Calculated properties

* Ga4O9Sb2 in Pbam: r²SCAN shear modulus 59 GPa, Young's modulus 150 GPa
* GaTe2Y in R-3m: r2SCAN+rVV10 shear modulus 26.1 GPa, Young's modulus 62.8 GPa, Poisson ratio 0.20, density 5.60 g/cm³, hydrostatic bulk modulus 35.3 GPa, universal anisotropy index 1.5
* Al2Mo3V3 in R32: r²SCAN shear modulus 94.1 GPa, Young's modulus 244 GPa, Poisson ratio 0.30, density 7.15 g/cm³, hydrostatic bulk modulus 202 GPa, universal anisotropy index 0.20
* F3In2 in P-1: r²SCAN shear modulus 13.4 GPa, Young's modulus 35.5 GPa, Poisson ratio 0.32, density 5.20 g/cm³, hydrostatic bulk modulus 28.5 GPa, universal anisotropy index 2.0
* CaSc2Se4 in Cmcm: r²SCAN shear modulus 34.9 GPa, Young's modulus 88.8 GPa, Poisson ratio 0.27, density 4.44 g/cm³, hydrostatic bulk modulus 65.0 GPa, universal anisotropy index 0.28
* AlLaMnO6Sr in F-43m: r2SCAN+rVV10 shear modulus 131 GPa, Young's modulus 322 GPa
* AlGeTe3 in P-31m: r2SCAN+rVV10 shear modulus 17 GPa, Young's modulus 42 GPa
* Ga15IrO32Sn8 in P1: r²SCAN shear modulus 29 GPa, Young's modulus 75 GPa
* Pt3Cu3Al2 in Pmmm: r²SCAN shear modulus 81.6 GPa, Young's modulus 215 GPa, Poisson ratio 0.32, density 12.8 g/cm³, hydrostatic bulk modulus 198 GPa, universal anisotropy index 0.51
* N36Sc17Ti18 in C2/m: r²SCAN shear modulus 185 GPa, Young's modulus 445 GPa
* Cr2Ni9Zn in P4/mmm: r²SCAN shear modulus 97.2 GPa, Young's modulus 249 GPa, Poisson ratio 0.28, density 8.80 g/cm³, hydrostatic bulk modulus 192 GPa, universal anisotropy index 0.97
* FeIr2Rh in I-4m2: r²SCAN shear modulus 156 GPa, Young's modulus 396 GPa, Poisson ratio 0.27, density 16.5 g/cm³, hydrostatic bulk modulus 290 GPa, universal anisotropy index 0.58
* Mn2CuSn2 in Pmma: r²SCAN shear modulus 41.3 GPa, Young's modulus 105 GPa, Poisson ratio 0.27, density 7.71 g/cm³, hydrostatic bulk modulus 76.0 GPa, universal anisotropy index 0.89
* AsAuS in Pca21: r2SCAN+rVV10 shear modulus 21.0 GPa, Young's modulus 54.9 GPa, Poisson ratio 0.30, density 7.70 g/cm³, hydrostatic bulk modulus 35.3 GPa, universal anisotropy index 8.3
* MnO2 in Pbcn: r2SCAN+U shear modulus 145 GPa, Young's modulus 359 GPa, Poisson ratio 0.24, density 5.28 g/cm³, hydrostatic bulk modulus 227 GPa, universal anisotropy index 0.48 [measured: MnO2 (pyrolusite, P42/mnm): density 5.08 g/cm³, bulk modulus 260 GPa (isothermal)]
* CrGeTi in P-62m: r²SCAN shear modulus 87.6 GPa, Young's modulus 212 GPa, Poisson ratio 0.21, density 6.34 g/cm³, hydrostatic bulk modulus 118 GPa, universal anisotropy index 0.36
* Gd3MgO in Pm-3m: r²SCAN shear modulus 39.8 GPa, Young's modulus 99.6 GPa, Poisson ratio 0.25, density 7.27 g/cm³, hydrostatic bulk modulus 66.8 GPa, universal anisotropy index 0.08
* Br5K2Pr in Pnma: r2SCAN+rVV10 shear modulus 11.8 GPa, Young's modulus 29.9 GPa, Poisson ratio 0.26, density 4.07 g/cm³, hydrostatic bulk modulus 20.5 GPa, universal anisotropy index 0.38
* PdTh in Pnma: r²SCAN shear modulus 19 GPa, Young's modulus 54 GPa
* AuC2PTi4 in P-6m2: r²SCAN shear modulus 81.6 GPa, Young's modulus 213 GPa, Poisson ratio 0.30, density 6.95 g/cm³, hydrostatic bulk modulus 179 GPa, universal anisotropy index 0.04
* gadolinium tetraboride (GdB4) in P4/mbm: r²SCAN shear modulus 155 GPa, Young's modulus 362 GPa, Poisson ratio 0.17, density 6.47 g/cm³, hydrostatic bulk modulus 182 GPa, universal anisotropy index 0.27 [measured: Young's modulus 380 GPa, density 6.47 g/cm³ (tetragonal, theoretical density), bulk modulus 177.2 GPa (powder, 295 K, diamond-cell XRD to 10 GPa)]
* AgSeSnTe in R-3m: r2SCAN+rVV10 shear modulus 15.2 GPa, Young's modulus 40.3 GPa, Poisson ratio 0.33, density 6.72 g/cm³, hydrostatic bulk modulus 38.1 GPa, universal anisotropy index 0.32
* yttrium tritelluride (YTe3) in Cmcm: r2SCAN+rVV10 shear modulus 24.6 GPa, Young's modulus 62.6 GPa, Poisson ratio 0.27, density 6.53 g/cm³, hydrostatic bulk modulus 41.2 GPa, universal anisotropy index 2.0
* Fe13Ga3 in Amm2: r²SCAN shear modulus 63 GPa, Young's modulus 166 GPa
* O6SiSrTe in P312: r²SCAN shear modulus 63.6 GPa, Young's modulus 163 GPa, Poisson ratio 0.28, density 4.88 g/cm³, hydrostatic bulk modulus 112 GPa, universal anisotropy index 1.3
* scheelite-type barium molybdate in I41/a: r2SCAN+U shear modulus 26 GPa, Young's modulus 68 GPa
* S5SeZr3 in Pmn21: r2SCAN+rVV10 shear modulus 29 GPa, Young's modulus 72 GPa
* ZrNbN in P4/nmm: r²SCAN shear modulus 105 GPa, Young's modulus 271 GPa, Poisson ratio 0.28, density 7.58 g/cm³, hydrostatic bulk modulus 208 GPa, universal anisotropy index 0.10
* Sc5Mg4Ag in P4/mmm: r²SCAN shear modulus 31.7 GPa, Young's modulus 80.1 GPa, Poisson ratio 0.26, density 3.17 g/cm³, hydrostatic bulk modulus 56.3 GPa, universal anisotropy index 2.8
* La2ScZrAs4 in P2/m: r²SCAN shear modulus 53.5 GPa, Young's modulus 133 GPa, Poisson ratio 0.25, density 6.03 g/cm³, hydrostatic bulk modulus 87.3 GPa, universal anisotropy index 0.77
* CoPd7Se8 in P-4: r²SCAN shear modulus 25 GPa, Young's modulus 69 GPa
* Co4Fe7Ga in P-1: r²SCAN shear modulus 97 GPa, Young's modulus 247 GPa